{"compound": "orthorhombic Na2CdCl4", "space_group": "Pbam, orthorhombic", "method": "r2SCAN+rVV10", "density [g/cm³]": 3.10, "energy above competing phases [meV/atom]": 3, "cohesive energy [eV/atom]": 3.10}
{"compound": "orthorhombic LiFeO3", "space_group": "Fddd, orthorhombic", "method": "r2SCAN+U", "density [g/cm³]": 3.85, "energy above competing phases [meV/atom]": 156}
{"compound": "orthorhombic BaMn3CuAs3", "space_group": "Cmmm, orthorhombic", "system": "transition: Néel", "method": "r2SCAN fit to orders", "Curie-Weiss temperature by the fit to orders [K]": -1987}
{"compound": "triclinic ZnFeTi2O6", "space_group": "P1, triclinic", "method": "r2SCAN+U", "remark": "the magnetic order is undecided", "largest atomic moment [μB]": 3.39, "magnetisation [T]": 0.00, "lead of parallel spins over the best other order [meV per magnetic atom]": 0.0}
{"compound": "cubic Os2TaIn", "space_group": "Fm-3m, cubic", "method": "r²SCAN", "density [g/cm³]": 17.37, "cohesive energy [eV/atom]": 6.80}
{"compound": "cubic LuCuSn", "space_group": "F-43m, cubic", "method": "r²SCAN", "energy above competing phases [meV/atom]": -113, "states at Fermi level [per eV per atom]": 0.14}
{"compound": "monoclinic Ni4UO8", "space_group": "C2/m, monoclinic", "method": "r2SCAN+U", "largest atomic moment [μB]": 1.82, "magnetisation [T]": 0.15, "lead of parallel spins over the best other order [meV per magnetic atom]": -85}
{"compound": "monoclinic PtSSe", "space_group": "P2_1/m, monoclinic", "system": "ultrathin sheet, 1-layer-thick film", "method": "PBE+D3(BJ)", "cleavage energy [J/m²]": 0.60}
{"compound": "trigonal HfWN2", "space_group": "P3, trigonal", "system": "neutral vacant tungsten site (6-fold site), supercell size: 36 atoms", "method": "GGA-PBE", "density of states within about 0.4 eV of the Fermi level [states/eV per atom]": 0.249}
{"compound": "zincblende boron phosphide", "system": "uniaxial strain ∥ [111]: +1.5%", "method": "MACE-MPA-0 (machine-learned potential)", "volume [Å³ per atom]": 11.7, "observed": "unstrained BP (F-43m): volume 11.68 Å³/atom (diffraction)"}
{"compound": "monoclinic Na3Ti2TcO9", "space_group": "P2_1/c, monoclinic", "method": "r²SCAN", "density [g/cm³]": 4.14, "cohesive energy [eV/atom]": 5.34}
{"compound": "NaCl-type yttrium bismuthide", "method": "r2SCAN+rVV10", "volume [Å³ per atom]": 31.1}